Simulation summary

crystal & symmetry & system & lab value & functional & remark & result \\
\hline
In(101) on PdCoO2(01−11) (delafossite structure) & - & - & - & r2SCAN+rVV10 & this method failed its lab check & interface separation energy 2.09 J m-2; adhesion work (no more than twice the surface energy of the metal) 1.03 J m-2; θc 0 ° \\
Ag2MgSnS4 & P-42m & S vacancy & - & DD-RSH-CAM & - & (2+/0) defect level above the top of the valence band 0.81 eV; (2+/0) defect level below the bottom of the conduction band 1.34 eV \\
W3NbTa2 & Cmmm & - & - & DFT (r2SCAN) & - & D(EF) with spin-orbit interaction 0.74 per eV per atom; cohesive energy with SOC 7.44 eV atom⁻¹ \\
Al3YN4 & Pm-3m & - & - & HLE16 & - & electron band mass 0.21 m_e \\
Mg3Si4O12 & Cc & - & - & r2SCAN+rVV10 & - & linear pressure coefficient of Eg -5.7 meV/GPa; calculated V(dE_g/dV) 0.27 eV; calculated hydrostatic deformation potential of the lowest direct gap (dE/d ln V) 0.27 eV; bulk modulus 46.6 GPa \\
La3Pd4Ga2 & C2/m & - & - & DFT (r2SCAN) & - & abs. cross section per particle volume (small sphere in water, 400–700 nm) 21 μm²/μm³; abs. cross section per particle volume (small sphere in water, 700–1350 nm) 5.6 μm²/μm³ \\
Ga2BaO3S & Imm2 & conduction electrons & - & r2SCAN + SOC & - & (S²σ/τ)_max at T = 300 K 2.4 ×10¹⁰ W/(m K² s); (S²σ/τ)_max at T = 600 K 6.7 ×10¹⁰ W/(m K² s); (S²σ/τ)_max at T = 900 K 12 ×10¹⁰ W/(m K² s) \\
Tl3TeF & Pm-3m & - & - & r2SCAN+rVV10 shifted to the HSE06 gap & - & n∞ 3.68; high-frequency relative permittivity 13.5; RI at 589 nm 3.91; photon energy hν at the 1 per micron onset of direct absorption 1.12 eV; calculated onset–gap separation (E_onset − E_gap) 0.73 eV; photon energy hν at the 10 per micron onset of direct absorption 1.56 eV \\
B2 IrSc & Pm-3m & - & - & DFT (r2SCAN) & - & average formation energy E_f for a vacancy set 2.03 eV \\
AlNi4U & F-43m & - & - & DFT (r2SCAN) & - & ε″ (interband, 3 eV) 19; ε″ (interband, 5 eV) 12 \\
BaB2PbO6 & R-3 & (10-10)-plane biaxial strain: +3% & - & WC & - & calculated lowest direct bandgap 2.378 eV \\
LaYO3 & Imma & neutral La vacancy, La-rich & - & DFT (r2SCAN) & Another defect let the crystal relax to a form that is 18 meV per atom lower, so the crystal is unstable at 0 K & defect formation energy (no ionic relaxation) 14.44 eV; change in total magnetization 1 μB \\
GeAs2Se4 & R-3m & conduction electrons & - & r2SCAN + SOC & The undoped crystal's own electrons and holes change the coefficient by 10 μV/K or more up to 10¹⁸ per cm³ at 600 K and up to 10¹⁹ at 900 K, and the second set's often at heavier doping and lower temperature too. Those values hang on the gap, and on giving electrons and holes the same relaxation time. r2SCAN usually makes a gap too narrow. HSE06 gives these bands a gap of 0.75 eV & 900 K Seebeck coefficient when doped to 1e+19 carriers per cubic centimeter -302 μV/K; 900 K Seebeck coefficient when doped to 1e+20 carriers per cubic centimeter -266 μV/K; 900 K Seebeck coefficient when doped to 1e+21 carriers per cubic centimeter -140 μV/K \\
Ga2RhNiY & I-4m2 & - & - & DFT (r2SCAN) & - & zz component of the Rh electric-field-gradient tensor in its principal axis system -2.04 ×10²¹ V/m²; asymmetry parameter of the electric field gradient at Rh 0.00; zz component of the Ga electric-field-gradient tensor in its principal axis system -2.78 ×10²¹ V/m²; asymmetry parameter of the electric field gradient at Ga 0.00; magnitude of e²qQ/h at the Ga site 11.5 MHz; highest zero-field quadrupole resonance frequency of the Ga nuclei 5.76 MHz \\
Ga3InZn2O8 & R-3m & - & - & DFT-PBEsol & - & lowest Γ-point phonon frequency excluding acoustic modes (imaginary reported as negative) 100.8 cm-1; mean high-frequency relative permittivity 4.417; directionally averaged long-wavelength refractive index 2.102 \\
Ti4GeSe8 & R-3m & - & - & DFT (r2SCAN) & - & T_MFA 252 K; paramagnetic Curie–Weiss temperature 249 K; total magnon bandwidth W_mag 425 meV \\
silica (SiO2) & I-42d & phosphorus atom occupying a silicon lattice site (PSi), in the growth environment that most promotes this defect & - & r2SCAN with HSE06 band edges & further charges may be stable & formation energy with the Fermi level at midgap 0.26 eV \\
K2MnBr4 & P21/m & - & - & r2SCAN+U+rVV10 & - & electron effective mass along an axis tilted 15 degrees from [101] 0.45 m_e; electron effective mass along an axis tilted 3 degrees from [10−1] 0.47 m_e; electron mass parallel to the b-axis 0.49 m_e \\
C9H9F3N2O3S & P2_1 & - & - & r2SCAN+rVV10 & - & ⟨q_Bader⟩(C) 0.72 e; ⟨q_Bader⟩(H) 0.20 e; ⟨q_Bader⟩(O) -1.22 e; ⟨q_Bader⟩(N) -1.30 e; ⟨q_Bader⟩(S) 0.05 e; ⟨q_Bader⟩(F) -0.68 e \\
Y5Si0.75Ga2.25 & P63/mcm & random alloy & - & DFT (r2SCAN) & - & average first-neighbour Y–Si interatomic distance 3.05 angstrom; average first-neighbour Y–Ga interatomic distance 3.07 angstrom \\
AgCu3La2As4 & P-4m2 & - & - & DFT (r2SCAN) & - & real part of the dielectric function at 633 nm 7.5; imaginary dielectric function ε2(633 nm) 22 \\
AmLi2O3 & Cmmm & - & - & hybrid DFT (HSE06) & - & calculated minimum vertical gap between the valence and conduction bands 1.78 eV \\
trimanganese silicide (Mn3Si) & P4/mmm & - & Mn3Si (Fm-3m): formation enthalpy = -136.8 kJ/mol & DFT-PBEsol & - & formation energy -0.3 eV atom⁻¹ \\
FeAcTeO6 & P-31c & - & - & r2SCAN+U & - & maximum local spin magnetic moment μ_spin within a sphere 4.02 μB \\
BaIn2O4 & Fd-3m & at 1.5 GPa & BaIn2O4 (P21/c) at ambient pressure: volume = 14.68 Å³/atom (diffraction) & MACE-MPA-0 (machine-learned potential) & - & average volume per atom 17 Å³ per atom \\
Pb3Zr5S & P6_3/mcm & - & - & DFT (r2SCAN) & - & ε″ (interband, 3 eV) 14; ε″ (interband, 5 eV) 13 \\
WTi & Pm-3m & - & - & PET-MAD-S 1.6 (machine-learned potential) & - & formation energy 0.0 eV atom⁻¹ \\
Ru3Zr4Mg2Na2 & I4/mmm & - & - & DFT (r2SCAN) & - & K0 54 GPa \\
HfNi4Ir & F-43m & - & - & DFT (r2SCAN) & - & abs. cross section per particle volume (small sphere in water, 400–700 nm) 15 μm²/μm³; abs. cross section per particle volume (small sphere in water, 700–1350 nm) 3.7 μm²/μm³ \\
Ca4As2Se & Fd-3m & - & - & hybrid DFT (HSE06) & - & calculated minimum vertical gap between the valence and conduction bands 1.72 eV; calculated fundamental gap including spin–orbit effects 1.67 eV \\
IrLaO5 & P-1 & - & - & DFT (r2SCAN) & - & net magnetization 0.0 μ_B/atom \\
Ga4PdIr2Ba & R-3m & - & - & DFT (r2SCAN) & - & D(EF) with spin-orbit interaction 0.34 per eV per atom \\